Simulation summary

r²SCAN run on Co2FeSi [P4/mmm] finished: volume = 11.0 Å³/atom
HSE run on MgGeIn₂O₅ [P3m1] finished: calculated band gap = 1.99 eV
BLYP run on In₂Li₂GeS₆ [Cc] finished: volume = 25.4 Å³/atom; vs experiment: volume = 22.29 Å³/atom (296 K, diffraction)
r2SCAN+rVV10 run on TlHIBr [R3m] finished: mean electron effective mass = 0.55 m_e
r2SCAN+rVV10 run on BaHfSb2 [R-3m] finished: interband ε2 (0.5 eV) = 3.3, interband ε2 (0.75 eV) = 8.5, interband ε2 (1 eV) = 19, interband ε2 (1.25 eV) = 20, interband ε2 (1.5 eV) = 17, interband ε2 (2 eV) = 10
r2SCAN+rVV10 run on P63/mmc Ti3SiC2(0001) on Pmc21 InGaN2(100) [wurtzite (11-20)] finished: shortest distance across = 1.95 Å, interface dipole = 1.08 eV
r²SCAN run on CuLa₂S₄ [P2₁/m] finished: shear modulus = 38.1 GPa, Young's modulus = 97.0 GPa, Poisson ratio = 0.27, density = 5.05 g/cm³, hydrostatic bulk modulus = 70.5 GPa, universal anisotropy index = 0.17
r²SCAN run on Sr5In3 [I4/mcm], (112) surface, ending in half a plane of Sr over Sr finished: work function = 2.49 eV
r²SCAN run on AgMgLaCa [P4mm] finished: states at the Fermi level = 0.72 per eV per atom
r²SCAN run on HfO₁.₂₂N₀.₅₂/GaN gate stack (remark: a learned potential made the glass) finished: insulator density = 9.632 g/cm³, insulator's optical permittivity = 5.165
r2SCAN+U run on Cu2FeRhO4 [P2/m] finished: formation energy = -1.07 eV/atom
PET-OMAD-S (machine-learned potential) run on Ca2NF [R-3m] finished: volume = 15.0 Å³/atom
r²SCAN run on Co₂Dy₃Ge₄ [C2/m] finished: states at the Fermi level = 0.46 per eV per atom
r2SCAN+rVV10 with HSE06 band edges run on MoW₂Se₂S₄ [P6̄m2], fluorine on the selenium site (remark: further charges may be stable) finished: unpaired electrons (charge +1) = 0.00, unpaired electrons (charge 0) = 1
GGA-PBEsol run on InZr₄SiC₂ [P6̄m2] finished: lowest optical phonon at the zone centre (negative if imaginary) = 72.61 cm⁻¹
r²SCAN run on La₂NHTe [I4̄m2] finished: electrons per atom (filled shells, H 1s) = 1.1, band centre from the valence band top (filled shells, H 1s) = -3.19 eV, electrons per atom (filled shells, Te 5s) = 1.7, band centre from the valence band top (filled shells, Te 5s) = -10.00 eV, electrons per atom (filled shells, Te 5p) = 4.6, band centre from the valence band top (filled shells, Te 5p) = -1.58 eV